First-principles data

## MgZrSb2 in P-3m1
r2SCAN+rVV10 results
interband ε2 (0.5 eV): 16
interband ε2 (0.75 eV): 22
interband ε2 (1 eV): 27
interband ε2 (1.25 eV): 25
interband ε2 (1.5 eV): 15
interband ε2 (2 eV): 9.2

## Au6AlGe in I4/mmm
r2SCAN results
quadrupole coupling size (Ge): 29.0 MHz
highest NQR line (Ge): 4.84 MHz

## melt-quenched amorphous Al0.4O0.6, Au(Al)
HSE06 results
remark: this method failed its lab check; a learned potential made the glass
standard deviation over sites of the transition level above valence band (0/-1): 0.67 eV
standard deviation over sites of the transition level above valence band (-1/-2): 0.34 eV
standard deviation over sites of the transition level above valence band (0/-2): 0.50 eV

## As2CdK4 in R-3m
r2SCAN results
density: 2.583 g/cm³
mean distance to the nearest neighbour: 2.995 Å
lattice constant a: 5.786 Å
lattice constant c: 27.85 Å
mean distance from the As site to its first shell of neighbours: 2.486 Å
experiment: a = 5.797, c = 27.724 Å (diffraction)

## I5Li2Mn in Cm
r2SCAN+U+rVV10 results
hole mass (at 18° from a): 0.84 m_e
hole mass (along b): 0.94 m_e
hole mass (at 18° from the normal to the ab plane): 1.9 m_e

## NiRhV2 in P4/mmm
r2SCAN results
states at the Fermi level: 0.90 per eV per atom

## melt-quenched amorphous N50Si14Ta36
r2SCAN results
remark: a learned potential made the glass; this method failed its lab check
total thermal conductivity at 300 K: 1.50 W/(m K)
electronic thermal conductivity at 300 K: 1.01 W/(m K)
vibrational thermal conductivity at 300 K: 0.49 W/(m K)

## ZrSeSI2 in P-1
r2SCAN+rVV10 results
energy above hull: 11 meV/atom
cohesive energy: 4.01 eV/atom
density: 4.77 g/cm³
formation energy with spin-orbit coupling: -1.066 eV/atom